Reported measurements

## NiS (NiAs type, P63/mmc, Z = 2)
Lab-measured results
volume of the conventional unit cell: 55 Å³

## Be3Sc2Si6O18 (bazzite, P6/mcc, 58 atoms per cell)
Lab-measured results
volume of the conventional unit cell: 720 Å³

## C8H6ClN3O2S4 (P-1, Z = 2, 293 K, diffraction)
Lab-measured results
volume of the conventional unit cell: 667 Å³

## DyPd2Pb (Fm-3m, Z = 4, powder X-ray diffraction)
Lab-measured results
volume of the conventional unit cell: 309 Å³